Calculated properties

formula & symmetry & system & measured & functional & result \\
\hline
NbNaS$_2$ & No. 187 & -1% biaxial strain in the (0001) plane & - & r2SCAN+D3(BJ) & orientationally averaged effective hole mass (harmonic average) 0.669 m₀; E$_{strain}$ 2.431 meV per atom; average in-plane normal stress (+ tensile, − compressive) -2.246 GPa \\
Pt(111) (Fm$\bar{3}$m) deposited on Pt$_3$Ge$_2$(001) (Pnma) & - & - & - & r2SCAN+rVV10 & work of separation (WoS) 2.92 J m-2; smallest cross-interface atomic separation 2.35 Å; contact potential difference 0.946 eV \\
Ni$_2$YCa & No. 160 & - & - & r2SCAN+rVV10 & average atomic basin volume of calcium from Bader analysis 18.2 Å³; average atomic basin volume of yttrium from Bader analysis 32.2 Å³; average atomic basin volume of nickel from Bader analysis 22.0 Å³ \\
barytocalcite BaCa(CO$_{3}$)$_{2}$ & - & mobile electrons & - & HSE06+SOC & peak τ-scaled power factor σS²/τ at 300 K 12 ×10¹⁰ W/(m K² s); peak τ-scaled power factor σS²/τ at 600 K 23 ×10¹⁰ W/(m K² s); peak τ-scaled power factor σS²/τ at 900 K 29 ×10¹⁰ W/(m K² s) \\
Ru$_2$MgSc$_3$ & No. 123 & - & - & r2SCAN & G-modulus 43 GPa; Young's modulus 111 GPa \\
Nb$_2$MgS$_6$ & No. 12 & - & - & r2SCAN & lowest q = 0 optical phonon frequency ν$_{opt}$ (minus sign if imaginary) 65.87 cm⁻¹; ⟨ε$_∞$⟩ 6.692; long-wavelength refractive index n$_∞$ averaged over polarisation directions 2.587 \\
C18H18Cu3N18Na2O6 & P-1 & - & - & r2SCAN+rVV10 & m$_{dh}$* 4.5 m₀; 300 K effective density of valence-band states N$_V$ 2.4e+20 per cm³; energy separation to the next valence band of the same spin 0.05 eV; energy separation between the spin-up and spin-down valence-band maxima 0.03 eV \\
Mo$_2$KCs$_3$S$_8$ & No. 164 & - & - & r2SCAN+rVV10 & Mo–S nearest-neighbor distance 2.16 Å; K–S nearest-neighbor distance 3.02 Å; Cs–S nearest-neighbor distance 3.49 Å \\
Tl$_3$PS$_4$ & No. 62 & - & - & r2SCAN+rVV10 & phosphorus electric field gradient (V$_{zz}$) 0.67 ×10²¹ V/m²; EFG asymmetry (P) 0.23 \\
RhBa$_6$N$_2$ & No. 12 & - & - & r2SCAN+rVV10 & E$_{exf}$ per unit area 38.1 meV/Å^2; energy of exfoliation 188 meV per atom; exfoliation energy from a more stable stacking 39.6 meV/Å^2; Fermi-level DOS of the isolated layer 0.45 per eV per atom; monolayer work function 2.79 eV \\
chalcopyrite MgSiP$_2$ & - & - & electronic permittivity = 7.622 (single crystal, along c, ellipsometry) & r2SCAN+D4 & ⟨ε$_∞$⟩ 7.714; long-wavelength refractive index n$_∞$ averaged over polarisation directions 2.777 \\
Sn$_2$Ni$_2$Ce & No. 129 & - & - & r2SCAN & Ce 5d PDOS per atom integrated over occupied states 2.3; occupied Ce 5d band centre relative to E$_F$ -2.40 eV; Ce 4f PDOS per atom integrated over occupied states 1.1; occupied Ce 4f band centre relative to E$_F$ -0.44 eV; Ni 3d PDOS per atom integrated over occupied states 8.9; occupied Ni 3d band centre relative to E$_F$ -1.78 eV \\
AgLu$_2$La & No. 99 & - & - & r2SCAN+SOC & calculated E$_g$ 0.00 eV \\
Ti$_3$Ge$_2$O$_{10}$ & No. 35 & - & - & HSE06 & formation energy from the elements -2.56 eV atom⁻¹ \\
Ga$_6$MgCa$_5$ & No. 71 & - & - & r2SCAN & mean atomic volume 23.2 Å³/atom \\
trechmannite (AgAsS$_2$) & - & - & - & r2SCAN & rms deviation of sulfur atoms from their equilibrium positions along one axis at 0 K 5.7 pm; rms deviation of sulfur atoms from their equilibrium positions along one axis at 300 K 13.3 pm; rms deviation of arsenic atoms from their equilibrium positions along one axis at 0 K 4.7 pm; rms deviation of arsenic atoms from their equilibrium positions along one axis at 300 K 12.8 pm; rms deviation of silver atoms from their equilibrium positions along one axis at 0 K 5.5 pm; rms deviation of silver atoms from their equilibrium positions along one axis at 300 K 17.4 pm \\